With r²SCAN, we obtain for perovskite GdScO3 a calculated energy gap of 4.62 eV.
With r²SCAN, we obtain for LaMnCuSi2 (I-4m2) a calculated energy gap of 0.00 eV.
Calculations on Sc2SiO5 (P-1) with HSE yield a calculated energy gap of 5.92 eV.
Calculations on Na2PbSe2 (P-3m1) with HSE yield a calculated energy gap of 2.06 eV.
With DD-r2SCANH, we obtain for Mg2Zn3O5 (I-4m2) (-3% biaxial strain in the (001) plane) a calculated energy gap of 4.09 eV. Experimentally, Zn0.6Mg0.4O (alloy, wurtzite, P63mc) has an optical gap of 4.35 eV (film, 298 K, direct-gap plot, excitonic edge, barrier layer, optical transmittance).
With HSE, we obtain for SrCaMnF6 (P312) a calculated energy gap of 5.36 eV.
With r2SCAN+D3(BJ)-ATM, we obtain for C10H8N2S (P-1) (pressure: 1.5 GPa) a calculated energy gap of 3.10 eV.
Calculations on Eu2O2Cl (P-3m1) with HSE yield a calculated energy gap of 0.00 eV.
Calculations on TaFeNiAl (I-4m2) with HSE yield a calculated energy gap of 0.00 eV.
With HSE, we obtain for B2TeF6 (C2) a calculated energy gap of 2.03 eV.
With HSE, we obtain for C11H20N2O (P21) a calculated energy gap of 5.99 eV.
Calculations on B2 IrAl with PBEsol+SOC yield a calculated energy gap of 0.00 eV.
Calculations on ZnMoN2 (R3m) with HSE yield a calculated energy gap of 0.81 eV.
With HSE, we obtain for a thin film exposing the (110) face of TiNbO4 (~7 Å thick ({100} of the parent tetragonal lattice), outermost O replaced by Se) a calculated energy gap of 0.00 eV.
Calculations on Rb2Hg2PdCl8 (C2/m) with HSE yield a calculated energy gap of 3.29 eV.
With r2SCAN+rVV10, we obtain for Hf2ZrNi4Sb4 (I-42m) a calculated energy gap of 0.79 eV.
With r2SCAN+D3(BJ)-ATM, we obtain for InSbS3 (Cmc21) (uniaxial strain ∥ [010]: -2.4%) a calculated energy gap of 0.78 eV.
Calculations on CsZnSbBr5Cl (P1) with HSE yield a calculated energy gap of 3.77 eV.
Calculations on BaCuSeF (P4/nmm) with r2SCANh yield a calculated energy gap of 2.44 eV. Measurements on it find a band gap of 3.0 eV (optical measurement).
With HSE, we obtain for Rb5PdAuO2 (P4/mmm) a calculated energy gap of 0.66 eV.
With HSE, we obtain for RhF3 (R-3c) a calculated energy gap of 3.15 eV.
Calculations on NaNdCoSi (P4/nmm) with r2SCAN+rVV10 (remark: 4f levels left out) yield a calculated energy gap of 0.00 eV.
With GGA-PBEsol, we obtain for Zn6Ag2B (Fm-3m) a calculated energy gap of 0.00 eV.
With HSE, we obtain for SrLaN2 (C2/m) a calculated energy gap of 0.00 eV.
Calculations on Rb2ScGaBr6 (R-3) with HSE yield a calculated energy gap of 3.35 eV.
Calculations on Ba3SnS4 (Pmm2) with HSE yield a calculated energy gap of 1.29 eV.
Calculations on TiNiIn (P63/mmc) with r²SCAN yield a calculated energy gap of 0.00 eV.
Calculations on Co5Pd (P-3m1) with LAK yield a calculated energy gap of 0.00 eV.
With HSE, we obtain for 1T-ZrSe2 (P-3m1) a calculated energy gap of 0.96 eV. Experiment gives ZrSe2 (P-3m1) a band gap of 1.18 eV.
Calculations on AgTcCl5 (P-1) with HSE yield a calculated energy gap of 1.96 eV.
With HSE, we obtain for SrPtO3 (P6322) (using the CaPtO3 cell parameters) a calculated energy gap of 3.99 eV.
With HSE, we obtain for ScZr4N4 (I4/m) a calculated energy gap of 0.00 eV.